First-principles data

| compound | space group | theory | result | lab value |
|---|---|---|---|---|
| 2H-CuAlO2 | P63/mmc | r²SCAN | electron density of states mass 0.87 m_e; effective density of conduction states at 300 K 2e+19 per cm³; distance to the next conduction band 1.29 eV; hole mass 3.4 m_e; hole density of states mass 26 m_e; effective density of valence states at 300 K 3.2e+21 per cm³ | CuAlO2 (delafossite 3R, R-3m): hole mass 0.6 m_e (single crystal, in the basal plane, 300 K, ARPES) |
| rubidium lithium vanadium oxide (Rb2LiVO4) | Cmc2_1 | r²SCAN | electron density of states mass 10 m_e; effective density of conduction states at 300 K 8.2e+20 per cm³; distance to the next conduction band 0.02 eV; hole mass 5.5 m_e; hole density of states mass 6.6 m_e; effective density of valence states at 300 K 4.2e+20 per cm³ | - |
| radium bismuth tantalum oxide (Ra2BiTaO6) | R-3 | r²SCAN | electron density of states mass 1.9 m_e; effective density of conduction states at 300 K 6.7e+19 per cm³; distance to the next conduction band 0.16 eV; hole mass 0.40 m_e; hole density of states mass 0.91 m_e; effective density of valence states at 300 K 2.2e+19 per cm³ | - |
| C15H14O5S | P-1 | r²SCAN+rVV10 | electron density of states mass 13 m_e; effective density of conduction states at 300 K 1.2e+21 per cm³; distance to the next conduction band 0.16 eV; hole mass 38 m_e; hole density of states mass 11 m_e; effective density of valence states at 300 K 9e+20 per cm³ | - |
| Cd3PCl3 | Pnma | r²SCAN+rVV10 | electron density of states mass 0.26 m_e; effective density of conduction states at 300 K 3.3e+18 per cm³; distance to the next conduction band 1.31 eV; hole mass 2.8 m_e; hole density of states mass 3.6 m_e; effective density of valence states at 300 K 1.7e+20 per cm³ | - |
| CdI2-type TiCl2 | P-3m1 | r²SCAN+U+rVV10 | electron density of states mass 5.8 m_e; effective density of conduction states at 300 K 3.5e+20 per cm³; distance to the next conduction band of its spin 0.63 eV; hole mass 8.4 m_e; hole density of states mass 12 m_e; effective density of valence states at 300 K 1.1e+21 per cm³ | - |
| lithium gadolinium uranium oxide (Li4GdUO6) | C2 | r²SCAN+U | electron density of states mass 16 m_e; effective density of conduction states at 300 K 1.5e+21 per cm³; distance to the next conduction band of its spin 0.02 eV; hole density of states mass 32 m_e; effective density of valence states at 300 K 4.6e+21 per cm³; distance to the next valence band of its spin 1.26 eV | - |
| C7H3BrFNO3 | P21 | r²SCAN+rVV10 | electron density of states mass 9.2 m_e; effective density of conduction states at 300 K 7e+20 per cm³; distance to the next conduction band 0.00 eV; hole mass 7.1 m_e; hole density of states mass 5.9 m_e; effective density of valence states at 300 K 3.6e+20 per cm³ | - |
| cesium calcium titanium chloride (CsCaTiCl6) | C2 | r²SCAN+U+rVV10 | electron density of states mass 7.2 m_e; effective density of conduction states at 300 K 4.8e+20 per cm³; distance to the next conduction band of its spin 0.04 eV; distance to the conduction bottom of the other spin 0.64 eV; hole mass 17 m_e; hole density of states mass 5.9 m_e | - |
| NaLi2RuF6 | R3 | r²SCAN | electron density of states mass 34 m_e; effective density of conduction states at 300 K 5e+21 per cm³; distance to the next conduction band of its spin 1.85 eV; distance to the conduction bottom of the other spin 1.55 eV; hole density of states mass 30 m_e; effective density of valence states at 300 K 4.1e+21 per cm³ | - |
| C9H8N2S5 | P-1 | r²SCAN+rVV10 | electron density of states mass 8.8 m_e; effective density of conduction states at 300 K 6.5e+20 per cm³; distance to the next conduction band 0.23 eV; hole mass 7.6 m_e; hole density of states mass 9.8 m_e; effective density of valence states at 300 K 7.7e+20 per cm³ | - |
| NdOF | Pnma | r²SCAN | electron density of states mass 2.5 m_e; effective density of conduction states at 300 K 9.8e+19 per cm³; distance to the next conduction band 0.07 eV; hole mass 1.7 m_e; hole density of states mass 2.8 m_e; effective density of valence states at 300 K 1.2e+20 per cm³ | - |
| silver gallium bromide (Ag5GaBr8) | I-4m2 | r²SCAN+rVV10 | electron density of states mass 0.41 m_e; effective density of conduction states at 300 K 6.6e+18 per cm³; distance to the next conduction band 0.60 eV; hole mass 2.0 m_e; hole density of states mass 5.9 m_e; effective density of valence states at 300 K 3.6e+20 per cm³ | - |
| KNp(AsO4)2 | C2/m | r²SCAN | electron density of states mass 7.5 m_e; effective density of conduction states at 300 K 5.2e+20 per cm³; distance to the next conduction band of its spin 0.00 eV; distance to the conduction bottom of the other spin 0.56 eV; hole mass 6.3 m_e; hole density of states mass 6.6 m_e | - |
| Ag2ZnSiS4 | Pmn21 | r²SCAN | electron density of states mass 0.23 m_e; effective density of conduction states at 300 K 2.8e+18 per cm³; distance to the next conduction band 0.94 eV; hole mass 1.1 m_e; hole density of states mass 1.5 m_e; effective density of valence states at 300 K 4.7e+19 per cm³ | - |
| CaSr2SbN | P4/mmm | r²SCAN+rVV10 | electron density of states mass 0.20 m_e; effective density of conduction states at 300 K 2.2e+18 per cm³; distance to the next conduction band 0.15 eV; hole mass 0.38 m_e; hole density of states mass 0.56 m_e; effective density of valence states at 300 K 1.1e+19 per cm³ | - |